Simulation summary

CaRuIrGe<sub>2</sub> (space group I-4m2), iridium-193 Mössbauer spectra
functional: r²SCAN
isomer shift at Ir nuclei with respect to a metallic Ir absorber: -0.54 mm/s

LiBe<sub>2</sub>AsH<sub>2</sub> (space group P2<sub>1</sub>/m)
functional: r²SCAN
hull distance: 2 meV/atom
crystal binding energy relative to isolated atoms: 3.12 eV atom⁻¹
theoretical density: 2.25 g/cc

rock-salt CaTe (space group Fm-3m)
functional: GW (G0W0 from PBE)
calculated energy gap: 2.77 eV
experiment: optical gap = 4.1 eV

TaSn<sub>2</sub> (space group I4/mcm)
functional: r²SCAN
reflectivity (450 nm): 49 %
reflectivity (550 nm): 48 %
reflectivity (633 nm): 50 %
reflectivity (650 nm): 51 %

Y<sub>3</sub>IrAg (space group Fmmm)
functional: r²SCAN
unscreened intraband plasma energy: 2.56 eV
smallest principal Drude plasma energy ħω_p: 2.33 eV
energy of the lowest plasmon mode: 12.22 eV
plasmonic quality factor −ε<sub>1</sub>/ε<sub>2</sub> at 633 nm: 0.26
opaque-surface solar absorptance α<sub>sol</sub>: 44 %
T<sub>lum</sub> (film thickness 10 nm): 34 %

BaCaGe (space group P4/nmm), at 600 K
functional: r²SCAN
median mean free path of heat carriers: 2.1 nm
median v<sub>g</sub> (heat carriers): 1.7 km/s
κ-weighted median phonon relaxation time: 1.5 ps

Y<sub>6</sub>SnP<sub>2</sub>S<sub>3</sub> (space group C2/m)
functional: r²SCAN
real part ε<sub>1</sub> of the complex permittivity for 633 nm light: 2.9
imaginary relative permittivity (2nk) at 633 nm: 6.9

Fe<sub>2</sub>NiAl (space group P4/mmm)
functional: r²SCAN
μ<sub>0M</sub>: 1.31 T
spin polarization ratio at the Fermi level: -52 %
experiment: Fe2NiAl (inverse Heusler, Hg2CuTi type, F-43m): saturation moment per atom = 1.115 μB (SQUID magnetometry)

LiSr<sub>2</sub>Ge<sub>3</sub> (space group Fmmm)
functional: r2SCAN + spin-orbit coupling
remark: The undoped crystal's own electrons and holes change the coefficient by 10 μV/K or more up to 10²⁰ per cm³ at 300 K, up to 10²¹ at 600 K and up to 10²¹ at 900 K, and the second set's often at heavier doping and lower temperature too. Those values, of which some even have their sign reversed, hang on the overlap, and on giving electrons and holes the same relaxation time. r2SCAN can close a real gap. HSE06 gives these bands no gap
intrinsic carrier density at 300 K: 4.5e+20 cm⁻³
intrinsic carrier density at 600 K: 4.9e+20 cm⁻³
intrinsic carrier density at 900 K: 5.6e+20 cm⁻³

C₉H₆EuN₃O₇ (space group P1̄)
functional: r2SCAN+rVV10
μ<sub>0M</sub>: 0.26 T

CaRh<sub>2</sub>Ge<sub>2</sub> (space group I4/mmm)
functional: r²SCAN
electrical resistivity at 300 K: 13.0 μΩ·cm

LiRuF6 (space group P312)
functional: DD-RSH-CAM
highest spin moment of any atom: 2.108 μ_B